Calculated properties

DFT-r2SCAN predicts that a V<sub>N</sub><sup>0</sup> center in layered hexagonal MgMoN<sub>2</sub> (N-rich chemical potentials) has a defect formation enthalpy ΔH<sub>f</sub> of 3.72 eV.
DFT-r2SCAN gives BaO<sub>4</sub>SrZr (space group I4mm) (remark: signs depend on the cell's orientation) a second harmonic generation (SHG) coefficient d<sub>33</sub> of -1.15 pm/V and a second harmonic generation (SHG) coefficient d<sub>31</sub> of 0.35 pm/V.
DFT-r2SCAN gives GeMn<sub>8</sub> (space group Fmmm) a Mn 3d partial density of states at the Fermi level per eV per Mn atom of 0.48, a Ge 4s partial density of states at the Fermi level per eV per Ge atom of 0.029 and a Ge 4p partial density of states at the Fermi level per eV per Ge atom of 0.21.
DFT-r2SCAN gives RhSc<sub>2</sub>Si<sub>3</sub> (space group Cm) an unscreened plasma energy of the conduction electrons of 3.52 eV, a lowest principal unscreened plasma frequency of 3.08 eV, an energy of the lowest plasmon mode of 17.88 eV, a quasi-static Q<sub>LSPR</sub> (−ε<sub>1</sub>/ε<sub>2</sub>) at 633 nm of 0.05, a solar-weighted absorptance of an optically thick sample of 42 % and a fraction of daylight transmitted by a 10-nm-thick film of 23 %.
DFT-PBEsol predicts that a Ga<sub>Co</sub> center (next to 6 Co, 2 Ni and 4 Pd) in Co<sub>3</sub>Ni<sub>4</sub>Pd (space group Pmm2) (1 of 12 replaced) has a substitutional energy of -1.00 eV.
r²SCAN+U predicts that Mn<sub>4</sub>NiO<sub>8</sub> (space group C2/m) has a heat of formation of -1.72 eV/atom.
vdW-DF-cx predicts that PbPtSe<sub>3</sub> (space group Pnma) has a cell volume per atom of 22.9 Å³/atom.
r²SCAN+rVV10 gives BiPtSr (space group Pnma) a real part of the relative permittivity at 633 nm of 5.4 and an imaginary dielectric function ε<sub>2</sub>(633 nm) of 12.
DFT-r2SCAN gives Bi<sub>2</sub>MgO<sub>6</sub>Zr (space group R3) a one-dimensional r.m.s. amplitude of vibration of bismuth atoms at 298 K of 0.091 Å, a one-dimensional r.m.s. amplitude of vibration of magnesium atoms at 298 K of 0.084 Å, a one-dimensional r.m.s. amplitude of vibration of zirconium atoms at 298 K of 0.079 Å and a one-dimensional r.m.s. amplitude of vibration of oxygen atoms at 298 K of 0.097 Å.
DFT-r2SCAN gives MgZrFe4 (space group F-43m) a calculated band-gap energy of 0.00 eV.
DFT-HSE06 gives SrMgSb (space group I4/mmm) a lowest optical phonon frequency at Γ (imaginary shown as negative) of 64.94 1/cm.
r²SCAN+rVV10 shifted to the HSE06 gap predicts that Bi<sub>2</sub>Cs<sub>2</sub>PuS<sub>6</sub> (space group C2/m) has a calculated absorption onset relative to the band gap of 0.49 eV, a direct absorption onset at α = 10 μm⁻¹ of 3.71 eV, a linear absorption coefficient (direct transitions, 589 nm) of 2.6 per μm and a theoretical maximum power conversion efficiency of a 0.5 μm thick solar cell from direct absorption of 17.2 %.
r²SCAN+rVV10 gives ordered Ga<sub>0.5</sub>Al<sub>0.5</sub>Ge<sub>0.5</sub>Si<sub>0.5</sub>As (space group P3m1) a shear modulus of 51 GPa and a Young's modulus of elasticity of 125 GPa.
DFT-r2SCAN gives Ag<sub>3</sub>F<sub>9</sub>Ge (space group C2/c) a shear modulus of 15.9 GPa, a Young's modulus of elasticity of 41.5 GPa, a Poisson's coefficient ν of 0.31, a density ρ of 4.91 g/cm³, a bulk modulus of 32.6 GPa and a universal anisotropy of 2.0.
r²SCAN+rVV10 gives CaGe<sub>2</sub>Ni<sub>2</sub> (space group I4/mmm) a heat of formation of -0.57 eV/atom.
r²SCAN with HSE06 band edges gives a Mg<sub>Cu</sub> center in CuGeSe<sub>7</sub>Y<sub>3</sub> (space group P6<sub>3</sub>) (at the defect's most favorable μ limit) an E<sub>form</sub> (E<sub>F</sub> at midgap) of 0.74 eV.
r²SCAN+rVV10 with HSE06 band edges predicts that the Ag<sub>2</sub>BaS<sub>2</sub>(0001) (P-3m1)/Si(111) (Fd-3m) heterojunction has a valence-band offset (film minus the substrate) of -1.17 eV and a conduction-band offset (film minus the substrate) of -0.296 eV.
r²SCAN+rVV10 with HSE06 band edges predicts that HfSe<sub>3</sub>(001) (P2<sub>1</sub>/m) covered by Hf<sub>5</sub>Te<sub>4</sub>(100) (I4/m) (remark: this method failed a lab check: a barrier's change between two metals on one substrate) has a Φ<sub>Bn</sub> of 0.26 eV and a Φ<sub>Bp</sub> of 0.57 eV.
r²SCAN's bands fitted to HSE06's (with spin-orbit coupling) gives Ni<sub>2</sub>O<sub>7</sub>Tl<sub>2</sub> (space group Fd-3m) (temperature: 900, bands: hse06, carriers: electrons, doping: 19) an E<sub>g</sub> used (HSE06+SOC) of 2.21 eV.
DFT-r2SCAN predicts that B<sub>36</sub>CMg<sub>3</sub>Si<sub>9</sub> (space group R3m) (T = 300 K) has a phonon frequency below which 90% of the heat is carried of 420 1/cm.
r²SCAN+SOC predicts that Cs<sub>2</sub>Cu<sub>2</sub>H<sub>6</sub>Sr (space group R-3m) has a VB spin splitting of 0.00 meV, a valence-band linear Rashba/Dresselhaus spin-splitting coefficient of 0.00 eV Å, a conduction-band spin splitting Δ<sub>c</sub> of 0.00 meV and a conduction band spin splitting parameter α<sub>c</sub> of 0.00 eV Å.
In the lab, ZrPo (P63/mmc) shows a volume of 24.30 Å³/atom (diffraction). DFT-r2SCAN gives ZrPo (space group P63/mmc) a cell volume per atom of 26.2 Å³/atom.
PBEsol+SOC gives Eu<sub>2</sub>Pt (space group Fm-3m) a calculated band-gap energy of 0.00 eV.
r²SCAN+rVV10 gives Na2PbSnS4 (space group Pmn21) an energy above hull (E<sub>hull</sub>) of 69 meV/atom, a cohesive energy per atom of 3.53 eV/atom, a density ρ of 3.92 g/cm³ and a formation energy with SOC of -0.860 eV/atom.